DFT results

SrAlGeH [P3m1] by PET-OMAD-S (machine-learned potential) -> coefficient of linear expansion at 300 K averaged over the three principal axes 17.89 ppm/°C, overall Grueneisen parameter (T = 300 K) 1.466, isobaric heat capacity at 300 K 77.48 J/(mol K), S at 298.15 K 104.44 J/(mol K)
ordered BaTe0.5Se0.5 [P4/mmm] by LDA -> coefficient of linear expansion at 300 K averaged over the three principal axes 14.09 ppm/°C, overall Grueneisen parameter (T = 300 K) 1.525, isobaric heat capacity at 300 K 50.00 J/(mol K), S at 298.15 K 95.30 J/(mol K)
sodium (Na) [Im-3m], at a pressure of 6 GPa by LDA -> coefficient of linear expansion at 300 K averaged over the three principal axes 18.09 ppm/°C, overall Grueneisen parameter (T = 300 K) 0.920, isobaric heat capacity at 300 K 24.62 J/(mol K), S at 298.15 K 39.13 J/(mol K); vs observed: Na (Im-3m) at ambient pressure: linear thermal expansion coefficient = 70 10⁻⁶/K (at STP), heat capacity = 27.9 J/(mol K) (323 K, at about 50 C), standard entropy = 51.3 J/(mol K) (298.15 K, evaluated compilation); Na (bcc, Im-3m) at ambient pressure: Grüneisen parameter = 1.25
zinc-blende ZnS by PET-OMAD-S (machine-learned potential) -> coefficient of linear expansion at 300 K averaged over the three principal axes 6.240 ppm/°C, overall Grueneisen parameter (T = 300 K) 0.731, isobaric heat capacity at 300 K 45.22 J/(mol K), S at 298.15 K 58.96 J/(mol K); vs observed: linear thermal expansion coefficient = 6.2 10⁻⁶/K (zincblende, 300 K), Grüneisen parameter = -0.14 (zincblende, low-temperature limit, from thermal expansion), heat capacity = 45.8 J/(mol K) (cubic, 300 K), standard entropy = 58 J/(mol K) (zinc blende, 298 K)
defect chalcopyrite cadmium indium selenide (CdIn2Se4) [I-4] by PBEsol -> coefficient of linear expansion at 300 K averaged over the three principal axes 9.329 ppm/°C, overall Grueneisen parameter (T = 300 K) 0.579, isobaric heat capacity at 300 K 168.70 J/(mol K), S at 298.15 K 291.90 J/(mol K)
rock-salt sodium bromide (NaBr) [Fm-3m] by PBEsol -> coefficient of linear expansion at 300 K averaged over the three principal axes 40.46 ppm/°C, overall Grueneisen parameter (T = 300 K) 1.687, isobaric heat capacity at 300 K 51.58 J/(mol K), S at 298.15 K 86.34 J/(mol K); vs observed: linear thermal expansion coefficient = 42 10⁻⁶/K (rocksalt, 293 K), Grüneisen parameter = 1.65 (NaCl structure, from thermal data), heat capacity = 51.38 J/(mol K) (298 K), standard entropy = 86.82 J/(mol K) (single crystal, 298.15 K, low-temperature calorimetry)
ordered ScSe0.5S0.5 [P4/mmm] by PET-OMAD-S (machine-learned potential) -> coefficient of linear expansion at 300 K averaged over the three principal axes 15.62 ppm/°C, overall Grueneisen parameter (T = 300 K) 2.155, isobaric heat capacity at 300 K 47.22 J/(mol K), S at 298.15 K 57.38 J/(mol K)
BaSr3Cl8 [Pm-3m] by PET-OMAD-S (machine-learned potential) -> coefficient of linear expansion at 300 K averaged over the three principal axes 23.95 ppm/°C, overall Grueneisen parameter (T = 300 K) 1.849, isobaric heat capacity at 300 K 300.6 J/(mol K), S at 298.15 K 472.9 J/(mol K)
ordered CdTe0.5S0.5 [P-4m2] by PBEsol -> coefficient of linear expansion at 300 K averaged over the three principal axes 4.904 ppm/°C, overall Grueneisen parameter (T = 300 K) 0.544, isobaric heat capacity at 300 K 47.80 J/(mol K), S at 298.15 K 84.46 J/(mol K)
beta-tin monotelluride (SnTe), at a pressure of 6 GPa by PBE -> coefficient of linear expansion at 300 K averaged over the three principal axes 10.86 ppm/°C, isobaric heat capacity at 300 K 49.72 J/(mol K), S at 298.15 K 93.34 J/(mol K); vs observed: SnTe (Fm-3m) at ambient pressure: heat capacity = 51.5 J/(mol K) (298.15 K), standard entropy = 98.7 J/(mol K) (298 K); SnTe (cubic, Fm-3m) at ambient pressure: linear thermal expansion coefficient = 21 10⁻⁶/K (270 K)
Al4AsP3 [P-43m] by PET-OMAD-S (machine-learned potential) -> coefficient of linear expansion at 300 K averaged over the three principal axes 2.961 ppm/°C, overall Grueneisen parameter (T = 300 K) 0.420, isobaric heat capacity at 300 K 169.04 J/(mol K), S at 298.15 K 185.76 J/(mol K)
AlB5N6 [P31m] by PBEsol -> coefficient of linear expansion at 300 K averaged over the three principal axes 2.052 ppm/°C, overall Grueneisen parameter (T = 300 K) 0.839, isobaric heat capacity at 300 K 118.72 J/(mol K), S at 298.15 K 58.72 J/(mol K)
tungsten phosphide (WP) [P-6m2] by PBEsol -> coefficient of linear expansion at 300 K averaged over the three principal axes 5.019 ppm/°C, in-plane (⊥ c) coefficient of linear thermal expansion at 300 K 5.001 ppm/°C, linear thermal expansivity along c at 300 K 5.055 ppm/°C, overall Grueneisen parameter (T = 300 K) 1.529, isobaric heat capacity at 300 K 43.42 J/(mol K), S at 298.15 K 47.80 J/(mol K)
ordered Mg0.75Zn0.25O [Pm-3m] by PET-OMAD-S (machine-learned potential) -> coefficient of linear expansion at 300 K averaged over the three principal axes 12.09 ppm/°C, overall Grueneisen parameter (T = 300 K) 1.803, isobaric heat capacity at 300 K 39.66 J/(mol K), S at 298.15 K 32.48 J/(mol K)
parascandolaite (potassium magnesium trifluoride) (KMgF3) by PBEsol -> coefficient of linear expansion at 300 K averaged over the three principal axes 18.37 ppm/°C, overall Grueneisen parameter (T = 300 K) 1.452, isobaric heat capacity at 300 K 110.35 J/(mol K), S at 298.15 K 122.35 J/(mol K); vs observed: Grüneisen parameter = 1.83 (thermodynamic, from αK_T/ρC_V)
aluminum nitride (AlN) [F-43m] by PBEsol -> coefficient of linear expansion at 300 K averaged over the three principal axes 3.083 ppm/°C, overall Grueneisen parameter (T = 300 K) 0.774, isobaric heat capacity at 300 K 30.58 J/(mol K), S at 298.15 K 20.62 J/(mol K); vs observed: AlN (P63mc): heat capacity = 29.84 J/(mol K) (300 K, handbook value), standard entropy = 20.2 J/(mol K) (298.15 K, evaluated compilation); AlN (wurtzite, P63mc): linear thermal expansion coefficient = 4.4 10⁻⁶/K (ceramic, 298 to 673 K)